Task: estimate the AM05 result for CuNbO3 (#12) (under biaxial strain of -3% in the (100) plane).
Answer: computed Eg 1.1 eV
In the lab, unstrained CuNbO3 (C2/m) shows a band gap of 1.89 eV (powder, diffuse reflectance).